First-principles data

orthorhombic MnAu14Ge [Amm2, #38]; PBEsol; density of states within about 0.4 eV of the Fermi level 0.377 states/eV per atom; spin polarisation near the Fermi level -11.23 %; largest spin moment on one atom 4.028 μB
Li2VO2F [C2/m]; r2SCAN+U; net moment 0.00 μB/atom
cubic Ru3Ge7 [Im-3m, #229], point defect V_{Ru}^0, 40-atom cell; r2SCAN; mean outward shift of the defect site's first shell of neighbours 0.049 Å; largest shift of a host atom 0.246 Å
tetragonal CaMn2P2 [I4/mmm, #139]; PBEsol; density of states within about 0.4 eV of the Fermi level 0.767 states/eV per atom; spin polarisation near the Fermi level -28.94 %; largest spin moment on one atom 0.995 μB; vs measured: CaMn2P2 (P-3m1): ordered moment = 4.2 μB (single crystal, for Mn, 6 K, single-crystal neutron diffraction)
cubic yttrium oxide (110) covered by hexagonal niobium diboride (10-11); r2SCAN+rVV10 (remark: this method failed a lab check: work of separation); work of separation 1.27 J/m²
zinc-blende InSb [F-43m, #216]; r2SCAN+rVV10; bulk modulus 46 GPa; vs measured: bulk modulus = 46.7 GPa
cubic zinc gallate (111) covered by monoclinic barium bismuthate (001), lattice match 3; r2SCAN+rVV10; work of separation 2.59 J/m²; shortest distance across 1.95 Å; interface dipole -0.969 eV
rhombohedral ordered Zr0.75Ti0.25Sb [R3, #146]; r2SCAN; states at Fermi level with spin-orbit coupling 0.47 per eV per atom
HfCo2B2 [I4/mmm]; r2SCAN; energy of formation -0.63 eV/atom
Mg2La2Ag3AuIn2 [C2]; r2SCAN+SOC; volume 23.7 Å³/atom
orthorhombic ordered Sc0.5In0.5N [Pmmn, #59]; PET-OMAD-S (machine-learned potential); lowest optical phonon at the zone centre (negative if imaginary) 115.1 cm⁻¹; mean lattice thermal conductivity at 300 K 10.15 W/(m K); mean lattice thermal conductivity at 300 K with a single isotope of each element 10.16 W/(m K)
beta-Si3N4 [P63/m], Hf on Si's site next to Mg on Si's site; HSE06; binding energy (positive if they attract) (Hf_Si(0) + Mg_Si(0) → Hf_Si–Mg_Si(0)) 0.47 eV; binding energy (positive if they attract) (Hf_Si(0) + Mg_Si(-1) → Hf_Si–Mg_Si(-1)) 0.20 eV; binding energy (positive if they attract) (Hf_Si(0) + Mg_Si(-2) → Hf_Si–Mg_Si(-2)) 0.05 eV
trigonal RbLiCuPO4 [P32, #145]; r2SCAN; bulk modulus 52 GPa
O-form P2O5; r2SCAN (remark: signs depend on the cell's orientation); piezoelectric strain coefficient (d15) -6.1 pC/N; piezoelectric strain coefficient (d24) -36.4 pC/N; piezoelectric strain coefficient (d31) 2.6 pC/N; piezoelectric strain coefficient (d32) -1.1 pC/N; piezoelectric strain coefficient (d33) -11.1 pC/N
Ti4N3 [I4/mmm], (100) surface, 4.2 Å film; HSE06; work function 2.82 eV
orthorhombic La3Pd2Zn2Si4 [Immm, #71]; r2SCAN; resistivity times mean free path along worst axis 49.7 ×10⁻¹⁶ Ω m²
tetragonal ordered ZnS0.2Te0.8 [I-4, #82]; LDA; hole mass (harmonic mean over directions) 0.226 m_e; shear modulus (Hill average) 28.26 GPa; Young's modulus (Hill average) 73.30 GPa; elastic constant C11 91.86 GPa; elastic constant C12 40.86 GPa
trigonal GaBP2 [P3m1, #156], -3% biaxial strain in the (0001) plane; HSE06; lowest optical phonon at the zone centre (negative if imaginary) 70.57 cm⁻¹
B33 HfPt [Cmcm], (111) surface; r2SCAN; adsorption energy of F by r2SCAN -2.22 eV
ML tungsten disulfide/vanadium ditelluride interface; r2SCAN+rVV10; unrelaxed work of separation 0.280 J/m²; spacing 3.611 Å; work function of the contact 4.837 eV; change of vacuum level on adding the sheet 0.044 eV
CaCuSbSe3 [P21/m]; r2SCAN shifted to the HSE06 gap; refractive index at 589 nm (at 16° from a) 3.77; refractive index at 589 nm (at 27° from c) 4.03; refractive index at 589 nm (along b) 4.09
hexagonal KCuTe [P63/mmc, #194]; r2SCAN+rVV10 and r2SCAN; strongest infrared line 183 cm-1; strongest infrared line's intensity 102 km/mol; total infrared intensity 211 km/mol; highest polar longitudinal frequency 194 cm-1
orthorhombic CsCdAuS2 [Cmme, #67], hole-type charge carriers; r2SCAN+SOC; Seebeck coefficient at 300 K (doping 1e+18 per cm³) 538 μV/K; Seebeck coefficient at 300 K (doping 1e+19 per cm³) 345 μV/K; Seebeck coefficient at 300 K (doping 1e+20 per cm³) 185 μV/K; Seebeck coefficient at 300 K (doping 1e+21 per cm³) 76 μV/K
monoclinic In2GaP2Sb [Cm, #8], (010) surface, 4.2 Å film; HSE12s; calculated band gap 2.19 eV